Computed values

| compound | space group | system | observed | functional | result |
|---|---|---|---|---|---|
| RhPtSn4 intermetallic | #123 | - | - | r²SCAN | energy above hull 0.0 meV/atom; cohesive energy 4.46 eV/atom; states at Fermi level 0.27 per eV per atom; unenhanced Sommerfeld coefficient 3.84 mJ/(mol K²); density 9.78 g/cm³; formation energy with spin-orbit coupling -0.423 eV/atom |
| chromium silicide (CrSi2) | #70 | +3% equibiaxial strain in (001), other strain components zero | - | PBEsol+DMFT | electronic heat capacity coefficient γ 0.324 mJ/(mol K²) |
| mercury beryllium sulfide (HgBeS2) | #33 | - | - | r²SCAN | isochoric heat capacity (50 K) 24.4 J/(mol K); isochoric heat capacity (100 K) 44.4 J/(mol K); isochoric heat capacity (200 K) 72.0 J/(mol K); isochoric heat capacity (298 K) 84.4 J/(mol K); isochoric heat capacity (600 K) 95.2 J/(mol K); isochoric heat capacity (1000 K) 98.0 J/(mol K) |
| molybdenum selenide (MoSe2) | #166 | - | - | PBEsol+DMFT | electronic heat capacity coefficient γ 2.256 mJ/(mol K²) |
| VNi2Ga | Fm-3m | - | - | GGA-PBEsol | lowest optical phonon at the zone centre (negative if imaginary) 137.3 cm⁻¹; mean linear thermal expansion coefficient at 300 K 14.85 10⁻⁶/K; mean Grüneisen parameter at 300 K 2.686; heat capacity at constant pressure at 300 K 99.96 J/(mol K); entropy at 298.15 K 141.32 J/(mol K) |
| V2In intermetallic | #139 | - | - | r²SCAN | lowest optical phonon at the zone centre (negative if imaginary) 163.8 cm⁻¹; mean linear thermal expansion coefficient at 300 K 8.562 10⁻⁶/K; mean Grüneisen parameter at 300 K 1.504; heat capacity at constant pressure at 300 K 71.46 J/(mol K); entropy at 298.15 K 88.44 J/(mol K) |
| Ti6FeSn2 | P-62m | - | - | r²SCAN | energy above hull 52 meV/atom; cohesive energy 4.64 eV/atom; states at Fermi level 0.60 per eV per atom; unenhanced Sommerfeld coefficient 12.78 mJ/(mol K²); density 6.11 g/cm³; formation energy with spin-orbit coupling -0.280 eV/atom |
| CoNiZn2 intermetallic | #65 | - | - | r²SCAN | energy above hull 76 meV/atom; cohesive energy 3.17 eV/atom; states at Fermi level 0.31 per eV per atom; unenhanced Sommerfeld coefficient 2.96 mJ/(mol K²); density 8.77 g/cm³ |
| SrCa3S4 | Cmmm | - | - | r²SCAN | vibrational entropy (50 K) 13.6 J/(mol K); vibrational entropy (100 K) 64.8 J/(mol K); vibrational entropy (200 K) 164.8 J/(mol K); vibrational entropy (298 K) 236.0 J/(mol K); vibrational entropy (600 K) 370.4 J/(mol K); vibrational entropy (1000 K) 471.2 J/(mol K) |
| C5H3N3 | P212121 | - | - | r2SCAN+rVV10 | vibrational entropy (50 K) 19 J/(mol K); vibrational entropy (100 K) 50 J/(mol K); vibrational entropy (200 K) 97 J/(mol K); vibrational entropy (298 K) 136 J/(mol K); vibrational entropy (600 K) 238 J/(mol K); vibrational entropy (1000 K) 341 J/(mol K) |
| spinel Mg2GeO4 | - | - | volume 10.01 Å³/atom (diffraction), density 4.38 g/cm³ (spinel), bulk modulus 179 GPa (spinel, single crystal, 298 K, adiabatic) | r²SCAN | volume at 300 K 10.14 Å³/atom; density at 300 K 4.33 g/cm³; static bulk modulus 177 GPa; bulk modulus at 0 K 172 GPa; bulk modulus at 300 K 170 GPa; heat capacity at constant pressure at 300 K 124.6 J/(mol K) |
| RhIn3 intermetallic | #63 | - | - | r²SCAN | energy above hull 40 meV/atom; cohesive energy 3.51 eV/atom; states at Fermi level 0.32 per eV per atom; unenhanced Sommerfeld coefficient 3.00 mJ/(mol K²); density 8.98 g/cm³ |